First-principles data

We ran PBEsol on palladium and found that its longitudinal speed of sound in a polycrystal is 4.782 km/s, its transverse speed of sound in a polycrystal is 2.073 km/s and its elastic Debye temperature is 285.4 K. When Pd (Fm-3m) is measured, the longitudinal speed of sound is 4372 m/s (polycrystal, 293 K), the transverse speed of sound is 1932 m/s (polycrystal, 293 K) and the Debye temperature is 275 K (from elastic constants, elastic constants extrapolated to 0 K).

We ran r2SCAN+rVV10 on cubic barium tin oxide and found that its energy of formation is -2.56 eV per atom.

We ran r²SCAN on TiWRuCu (P4mm) and found that its resistivity times mean free path, ρλ (in the basal plane) is 13.04 10⁻¹⁶ Ω m² and its resistivity times mean free path, ρλ (along c) is 46.64 10⁻¹⁶ Ω m².

We ran r²SCAN on LaTiSbO6 (P312) and found that its energy of formation is -2.85 eV per atom.

When scheelite-type barium molybdate is calculated with PBEsol, the volume is 16.3 Å³ per atom. When it is measured, the volume is 16.67 Å³/atom (298 K, diffraction).

We ran r²SCAN on LuRh3B2 (P6/mmm) and found that its density is 10.88 g/cm³, its energy above competing phases is 2 meV/atom, its cohesive energy is 6.27 eV/atom and its states at Fermi level is 0.35 per eV per atom.

When Sr2NpPd6 (P-3m1) is calculated with PBE, the largest atomic moment is 3.76 μB, the magnetisation is 0.00 T, the size of the spin polarisation at Fermi level is 0.0 % and the lead of parallel spins over the best other order is -3 meV per magnetic atom.

We ran r2SCAN+rVV10 on MnFeO3(OH) (C2/m) and found that its bulk modulus is 200 GPa.

We ran r²SCAN on Mn3Rh (Pmma) and found that its density is 7.91 g/cm³, its cohesive energy is 4.08 eV/atom and its states at Fermi level is 0.325 per eV per atom.

We ran r²SCAN on omega-titanium and found that its density of states within about 0.2 eV of the Fermi level is 0.788 states/eV per atom and its mean Fermi velocity is 2.210 10⁵ m/s.

When Al2PAs (R3m) is calculated with PBE0, the calculated band gap is 2.78 eV.

When NiAs-type SnCu (P63/mmc) is calculated with vdW-DF2, the energy of formation is 0.14 eV per atom.

When PuNbO4 (C2/c) is calculated with r²SCAN, the largest atomic moment is 4.41 μB, the magnetisation is 0.00 T and the lead of parallel spins over the best other order is -2 meV per magnetic atom.

When antifluorite Rb2O (Fm-3m) is calculated with PBEsol, the bulk modulus is 27 GPa.

When RbSn2F5 (Cm) is calculated with r2SCAN+rVV10, the density is 4.73 g/cm³, the energy above competing phases is 107 meV/atom and the cohesive energy is 4.05 eV/atom.

When the (001) face of alpha-zirconium nitride chloride (Pmmn) is calculated with HSE06, with the vacuum from r2SCAN+rVV10, the surface ionisation energy by HSE06 at the most stable face is 7.11 eV and the surface electron affinity by HSE06 is 4.17 eV.

When Na4In2PbSn (Pmmm) is calculated with r2SCAN+rVV10, the net moment is 0.00 μB per atom.

We ran r²SCAN on NaH2N (P42/ncm) and found that its mean electron mass is 0.39 electron masses.

When delafossite CuTaN2 (R-3m) is calculated with r²SCAN, the energy of formation is -0.70 eV per atom.

When TlYTe2 (R-3m) is calculated with a fit to the RPA's screening (on r2SCAN's bands), the inverse range of the screening is 1.17 Å⁻¹.

When Co3Te2Se2 (C2/m) is calculated with r2SCAN+rVV10, the density is 7.74 g/cm³, the energy above competing phases is 50 meV/atom, the cohesive energy is 3.83 eV/atom and the states at Fermi level is 0.34 per eV per atom.

We ran r²SCAN on Er2Rh3Ge (R-3m) and found that its density is 11.47 g/cm³ and its states at Fermi level is 0.53 per eV per atom.

We ran PBEsol on Ta4AsP3 (C2) and found that its energy of formation is -0.90 eV per atom.

When magnesium silicide (Fm-3m) is calculated with BLYP+D3(BJ), the shear modulus (Hill average) is 54.14 GPa, the Young's modulus (Hill average) is 127.0 GPa, the elastic constant C11 is 136.1 GPa, the elastic constant C12 is 29.16 GPa and the elastic constant C44 is 54.58 GPa. Measurements on Mg2Si (Fm-3m) find a shear modulus of 47.6 GPa (Voigt average from measured stiffnesses), a Young's modulus of 120 GPa (antifluorite), a C11 of 121 GPa (single crystal, 298 K, adiabatic), a C12 of 22 GPa (300 K) and a C44 of 46.4 GPa (300 K).

When BaLaRh4Si4 (Cmmm) is calculated with r²SCAN, the volume is 18.9 Å³ per atom.

When graphite (carbon) (P6_3/mmc) (-0.5% biaxial strain in the (0001) plane) is calculated with HSE03, the calculated band gap is 0.00 eV. Experiment gives unstrained C (graphite, P63/mmc) a band gap of 0.0 eV (0 K).

We ran r²SCAN on Li2Mg2HgCd5 (R-3m) and found that its share of sunlight that a flat surface absorbs is 17 %, its plasmonic quality −ε1/ε2 at 300 nm is 1.86, its reflectance at 300 nm is 73 %, its transmittance of daylight through a film 10 nm thick is 21 %, its contrast of the reflectance between polarisations at 300 nm is 1 points and its ratio of the second-greatest to the greatest of the three principal plasma energies is 1.

When VZrC2 (R-3m) is calculated with r²SCAN, the resistivity times mean free path, ρλ (in the basal plane) is 12.94 10⁻¹⁶ Ω m² and the resistivity times mean free path, ρλ (along c) is 8.890 10⁻¹⁶ Ω m².

When a 2D sheet of Re3Se4Cl (P-1) (2 layers) is calculated with PBE+D3(BJ), the cleavage energy is 0.45 J/m².

When rock-salt LiCl (Fm-3m) (+3.6% biaxial strain in the (001) plane, other dimensions held) is calculated with PBEsol, the energy relative to the unstrained cell is 8.897 meV/atom and the mean in-plane stress, positive in tension is 2.406 GPa.

When BiCd2O2(AsO4) (Cmc2_1) is calculated with r²SCAN, the volume is 14.2 Å³ per atom.

When K3NaSr4Bi4 (P-3m1) is calculated with r²SCAN, the density is 5.05 g/cm³, the energy above competing phases is 29 meV/atom and the cohesive energy is 2.53 eV/atom.